Simulation summary

* HfSnO4 (P2/c): DFT-r2SCAN density 8.27 g/cm³, energy above competing phases 29 meV/atom, cohesive energy 6.30 eV/atom
* VCs4Po4 (P42/nmc): r²SCAN+rVV10 field gradient Vzz (Cs) 3.27 ×10²¹ V/m², field gradient's asymmetry (Cs) 0.02, quadrupole coupling size (Cs) 0.272 MHz, highest NQR line (Cs) 0.058 MHz, field gradient Vzz (V) -5.30 ×10²¹ V/m², field gradient's asymmetry (V) 0.01
* ZnIr2Mg2 (Immm): DFT-r2SCAN volume 17 Å³ per atom
* Zn(0001) on SiO2(0001) (quartz structure): r²SCAN+rVV10 spacing 3.38 Å
* Au(111) deposited on cubic C(110), fit 2: r²SCAN+rVV10 with HSE06 band edges (remark: this method failed a lab check: a barrier's change between two metals on one substrate) electron barrier 3.76 eV, hole barrier 1.54 eV [experimental value: Au on C (diamond): Schottky barrier for holes 1.73 eV (early work, conflicting values reported)]
* SrIr2P2 (I4/mmm), +3% uniaxial strain along [110]: DFT-PBEsol density of states within about 0.2 eV of the Fermi level 0.408 states/eV per atom, energy relative to the unstrained cell 13.05 meV/atom, uniaxial stress, positive in tension 7.274 GPa
* Mn5Si3O12 (I41/a): r²SCAN+U gap slope with pressure 4.1 meV/GPa, theoretical gap slope with log volume -0.64 eV, theoretical least direct gap slope with log volume -0.64 eV, log moment slope with log volume 0.06, hydrostatic bulk modulus 156 GPa [experimental value: Mn5Si3O12 (garnet, Ia-3d): bulk modulus 151.6 GPa (single crystal, K0' = 6.4, high-pressure X-ray diffraction)]
* Cs5SbSe4Br2 (Amm2): r²SCAN+rVV10 mean Bader basin volume (Cs) 40.0 Å³, mean Bader basin volume (Sb) 22.5 Å³, mean Bader basin volume (Se) 44.4 Å³, mean Bader basin volume (Br) 45.6 Å³
* CoPrLi2H8 (P-3m1): r²SCAN shifted to the HSE06 gap (remark: 4f levels left out) theoretical onset above band gap 0.76 eV, onset of direct absorption at 10 per μm 3.07 eV, direct absorption at 589 nm 0.00 per μm, efficiency of an ideal solar cell 0.5 μm thick by direct absorption 3.9 %
* GaBe2CuTe4 (I-42m), hole-type charge carriers: r²SCAN + spin-orbit coupling (remark: The undoped crystal's own electrons and holes change the coefficient by 10 μV/K or more up to 10¹⁸ per cm³ at 900 K, and the second set's often at heavier doping and lower temperature too. Those values hang on the gap, and on giving electrons and holes the same relaxation time. r2SCAN usually makes a gap too narrow. HSE06 gives these bands a gap of 1.37 eV) Seebeck coefficient at 300 K (doping 1e+18 per cm³) 364 μV/K, Seebeck coefficient at 300 K (doping 1e+19 per cm³) 195 μV/K, Seebeck coefficient at 300 K (doping 1e+20 per cm³) 98 μV/K, Seebeck coefficient at 300 K (doping 1e+21 per cm³) 35 μV/K
* Zn2Au5Ag (Immm): DFT-r2SCAN states at the Fermi level 0.28 per eV per atom
* HfCaSiO5 (C2/c): DFT-r2SCAN density 5.35 g/cm³
* RbH2PO4·H2O (P21/c): DFT-HSE06 theoretical band gap 7.2 eV
* C4H8N2O2S (P-1): HISS+SOC theoretical smallest direct gap 3.965 eV
* CoFe4 (Fmmm): DFT-r2SCAN log moment slope with log volume 0.47, hydrostatic bulk modulus 191 GPa
* MgFePd6 (P4/mmm), -2% biaxial strain in the (001) plane: MVS net moment 0.6 μB per atom
* PtHfSc (Pnma), neutral Vac_Pt, 24-atom cell: DFT-r2SCAN mean outward shift of the defect site's first shell of neighbours -0.023 Å, largest shift of a host atom 0.422 Å
* Cs3Y2I9 (C2/c): an estimate of Ce³⁺'s light (r²SCAN+U ΔSCF and a learned potential's force constants) estimated Stokes shift of Ce³⁺ 0.37 eV, estimated width of each of Ce³⁺'s two emission bands at 300 K 231 meV
* Ca2SrAs2 (P-3m1): DFT-PBEsol lowest optical phonon at the zone centre (negative if imaginary) 96.76 cm⁻¹, mean electronic relative permittivity 7.498, long-wavelength refractive index (mean over directions) 2.738, birefringence (extraordinary less ordinary index) 0.109
* AlZnIr2Ni2Ti2 (P-4m2), (001) facet, TiZn-terminated, with NiIr beneath: DFT-r2SCAN work function 4.0 eV
* Cd2SnBr6 (C2/m), neutral Br vacancy (next to 1 Cd and 2 Sn), 36-atom cell: revPBE0 (remark: doubtful) theoretical widest gap near the Fermi level 1.640 eV
* PuAcTl2S4 (P2/m): r²SCAN+rVV10 mean Bader basin volume (Tl) 31.6 Å³, mean Bader basin volume (Ac) 24.5 Å³, mean Bader basin volume (Pu) 21.1 Å³, mean Bader basin volume (S) 30.6 Å³
* PbSiC2 (P3m1): DFT-r2SCAN volume 14 Å³ per atom
* C12H36Cl2P4W (I-42m): r²SCAN+rVV10 net moment 0.0 μB per atom